Simulation summary

LaAu2Sn2 (space group P21/m) | r2SCAN | formation energy -0.67 eV/atom
TlSmSe$_2$ (space group R$\bar{3}$m) | PBEsol | formation energy -1.22 eV/atom
Rb2SrSe2O8 (space group R-3m) | MACE-MPA-0 (machine-learned potential) | formation energy -1.68 eV/atom
EuMg2AgSi (space group I4mm) | r2SCAN | formation energy -0.36 eV/atom
CaRh2Sb2 (space group P4/nmm) | r2SCAN | formation energy -0.74 eV/atom
AlRh$_3$Mn$_2$ (space group Cmmm) | r2SCAN | formation energy -0.70 eV/atom
Lu$_4$N$_2$O$_3$ (space group C2/m) | r2SCAN | formation energy -2.83 eV/atom
PbFeF5 (space group C2/c) | r2SCAN+U | formation energy -2.59 eV/atom
cubic Si$_3$N$_4$ | LDA | formation energy -1.37 eV/atom; vs measured: formation enthalpy -776 kJ/mol (powder, oxide melt drop solution calorimetry)
NpSr$_2$Cs$_3$O$_6$ (space group C2/m) | r2SCAN | formation energy -2.59 eV/atom
AlLi$_2$Ca$_3$ (space group P4/mmm) | PBEsol | formation energy -0.07 eV/atom
AlRuHf$_4$ (space group I422) | PBEsol | formation energy -0.29 eV/atom
Cs3Rb2NaAs2 (space group P3m1) | r2SCAN+rVV10 | formation energy -0.41 eV/atom
B2 PdBe (space group Pm-3m) | PBEsol | formation energy -0.62 eV/atom
In$_3$ScSe$_6$ (space group R3m) | PET-OMat-S+D3(BJ) (machine-learned potential) | formation energy -0.78 eV/atom
Bi$_2$InTe$_4$ (space group R$\bar{3}$m), R$\bar{3}$m configuration, 20% heteroatomic pairs | r2SCAN+D3(BJ) | formation energy -0.26 eV/atom